According to DFT-r2SCAN, a BaCu(PO₄)F(010) slab (P2₁2₁2₁) (terminated by half a plane of O, with half a plane of O, Cu, O, P, F, BaO, BaO, F, P, O, Cu, 2 O, 2 O and Cu beneath) has a change in distance of the outermost O atoms from the slab midplane on relaxation of -0.41 Å.

At the DFT-HSE06 level, La₂ZnO₄ (P4₂/ncm) shows a theoretical min. direct gap of 3.10 eV.

At the r2SCAN+U level, BiVO3 (P21/c) shows a DOS effective mass md* of the conduction band of 6.3 m₀, an effective density of states in the conduction band at 300 K of 4e+20 cm⁻³, a spacing of the two lowest conduction bands in the spin channel of the CBM of 0.00 eV, an effective hole mass of 2.7 m₀, a hole density-of-states effective mass of 2.7 m₀ and a NV (300 K) of 1.1e+20 cm⁻³.

At the DFT-r2SCAN level, YHf₂Al₄ (I4/mmm) ((001) biaxial strain, ε = -0.8%) shows an elastic strain energy of 1.776 meV atom⁻¹ and an average in-plane stress (tensile positive) of -1.692 GPa.

According to DFT-r2SCAN, LaSc3Ag4 (P4/mmm) has an optical absorption per unit volume of a small spherical particle in water between 400 and 700 nm of 26 μm²/μm³ and an optical absorption per unit volume of a small spherical particle in water between 700 and 1350 nm of 7.8 μm²/μm³.

According to r2SCAN+rVV10, orthorhombic BaPbO₃ (121) on top of rhombohedral KHoS₂ (101̄4) has an interfacial work of separation of 1.10 J/m² and a shortest distance across the interface of 1.63 Å.

According to DD-RSH-CAM, aluminum at the germanium position (Al_Ge) in Ca₃Ge₄ (P6₃/m) (6h position, fractional coordinates 0.37, 0.06, 0.25) has an acceptor ionization energy (-/0) of 0.36 eV and an Ec − ε(-/0) of 0.23 eV.

At the r2SCAN+rVV10 level, cubic Co₂MnSn (100) on top of rhombohedral ZrCl₂ (0001) shows a shortest distance across the interface of 2.41 Å and a dipole-induced potential shift at the interface of 0.731 eV.

At the DFT-r2SCAN level, Y₂Co₃Si (R3̄m) shows an interband contribution to ε2 at 0.5 eV of 64, an interband contribution to ε2 at 0.75 eV of 58, an interband contribution to ε2 at 1 eV of 47, an interband contribution to ε2 at 1.25 eV of 33, an interband contribution to ε2 at 1.5 eV of 25 and an interband contribution to ε2 at 2 eV of 18.

At the DFT-r2SCAN level, Mg3RhIr2Ga3 (P-62m) shows a real part of the relative permittivity at 633 nm of -4.6 and an ε″(633 nm) of 12.

As measured, KZnF3 (Pm-3m) at ambient pressure has a volume of 13.29 Å³/atom (diffraction). According to TPSS, perovskite potassium zinc trifluoride (at a pressure of 20 GPa) has a cell volume per atom of 11.5 Å^3/atom.

At the DFT-r2SCAN level, Sc₄RhPt₃ (P4/mmm) shows a cell volume per atom of 17.4 Å^3/atom.

Experimentally, Ti2O3 (β, R-3c) has a formation enthalpy of -1520.9 kJ/mol, or -3.1526 eV/atom (298 K). At the r2SCANh level, Th2S3-type dititanium trioxide (Pnma) shows a formation energy per atom of -3.20 eV atom⁻¹.

According to r2SCAN with HSE06 band edges, fluorine at the oxygen position (F_O) in magnesium ditantalate (Pbcn) (Wyckoff 8d, x = 0.08, y = 0.12, z = 0.59, optimal growth conditions for forming this defect) has a formation energy in the +1 charge state with the Fermi level at the valence band maximum of -3.70 eV, a formation energy in the 0 charge state with the Fermi level at the valence band maximum of 0.65 eV and a formation energy in the -1 charge state with the Fermi level at the valence band maximum of 5.78 eV.

At the DFT-r2SCAN level, La₃Ni₇Ru₂ (R3̄m) shows an orbital-resolved DOS at EF for La 5d (eV⁻¹ per La atom) of 0.28, an orbital-resolved DOS at EF for La 4f (eV⁻¹ per La atom) of 0.030, an orbital-resolved DOS at EF for Ni 3d (eV⁻¹ per Ni atom) of 0.50 and an orbital-resolved DOS at EF for Ru 4d (eV⁻¹ per Ru atom) of 0.54.

According to r2SCAN with HSE06 band edges, carbon at the oxygen position (C_O) in Na₃SbO₃ (I4̄3m) has an ε(2+/3+) − Ev of 0.44 eV, an Ec − ε(2+/3+) of 3.64 eV, an ε(+/2+) − Ev of 0.88 eV, an Ec − ε(+/2+) of 3.20 eV, an ε(0/+) − Ev of 2.09 eV and a donor ionization energy (0/+) of 2.00 eV.

At the DFT-r2SCAN level, LaTiTaO₆ (C2) shows a conduction-band effective mass of 7.70 m₀.

At the r2SCAN+rVV10 level, BaCaHgBi₂ (Cmc2₁) shows an interband contribution to ε2 at 3 eV of 15 and an interband contribution to ε2 at 5 eV of 5.9.

At the r2SCAN+rVV10 level, Yb(NO₃)₃ (P2₁/c) shows an E_hull of 0.0 meV atom⁻¹, an atomization energy per atom of 4.24 eV atom⁻¹, a density ρ of 3.85 g/cm^3 and a ΔHf (incl. SOC) of -0.993 eV atom⁻¹.

At the DFT-r2SCAN level, Mn7SnN2 (P4/mmm) shows an average atomic basin volume of manganese from Bader analysis of 12.5 Å3, an average atomic basin volume of tin from Bader analysis of 23.9 Å3 and an average atomic basin volume of nitrogen from Bader analysis of 10.1 Å3.

According to DFT-r2SCAN, MnPd2Cu5 (Pbam) has a theoretical band gap Eg of 0.00 eV.

At the DFT-PBEsol level, Na₂LiRh₃S₆ (R3̄) (remark: doubtful) shows a static k value of 17.3.

At the DFT-r2SCAN level, CaRh₂Ga₉ (P6/mmm) shows a cell volume per atom of 18.0 Å^3/atom.

At the r2SCAN+rVV10 level, melt-quenched amorphous 77Ta₂O₅-12La₂O₃-11Al₂O₃ (mol%) (remark: a learned potential made the glass; this method failed its lab check; its conductivities tend to be low) shows a κAF at 100 K of 0.345 W m⁻¹ K⁻¹, a κAF at 150 K of 0.462 W m⁻¹ K⁻¹, a κAF at 200 K of 0.547 W m⁻¹ K⁻¹, a κAF at 250 K of 0.610 W m⁻¹ K⁻¹, a κAF at 400 K of 0.719 W m⁻¹ K⁻¹ and a κAF at 500 K of 0.755 W m⁻¹ K⁻¹.

According to DFT-r2SCAN, TiIr/ZnO (0001̄) has an areal energy density of the interface of -3.70 J/m².

According to DFT-HSE06, iron thiogallate (P4̄2m) (using the FeGa₂Se₄ cell parameters) has a theoretical band gap Eg of 2.11 eV.

According to DFT-r2SCAN, CuSb₂S₄ (Fd3̄m) has a CIE 1976 lightness of 70, a CIE 1976 a* coordinate of 2, a CIELAB b* of -6 and a chroma in the CIE L*a*b* colour space of 6.

At the r2SCAN shifted to the HSE06 gap level, Rb₃CeAc₃O₈ (R3̄m) shows a static index of refraction (electronic only) of 1.79, an ε_inf of 3.20, a RI at 589 nm of 1.82, a long-wavelength birefringence of 0.105, a double refraction for 589 nm light of 0.116 and an Abbe's number of 35.

According to DFT-PBEsol, Ca₂AlNbO₆ (Fm3̄m) has a compression modulus of 186 GPa.

According to DFT-r2SCAN, Ca2Ni3Ge (R-3m) has a D(EF) of 0.56 per eV per atom.

According to DFT-r2SCAN, NiRh2Sn4 (R-3m) (remark: metallic, and in good metals electrons carry most of the heat) has a bulk modulus divided by modulus of rigidity of 2.69, a longitudinal wave speed cL of 4.51 km/s, a transverse acoustic velocity of 2.25 km/s, an average speed of sound of 2.52 km/s, a Debye temp. of 279 K and a minimum lattice thermal conductivity κ_min of 0.69 W m⁻¹ K⁻¹.

At the DFT-r2SCAN level, Ni₂ZnAl (P4/mmm) shows a mean net atomic charge of Ni from Bader analysis of -1.07 e, a mean net atomic charge of Zn from Bader analysis of 0.20 e and a mean net atomic charge of Al from Bader analysis of 1.93 e.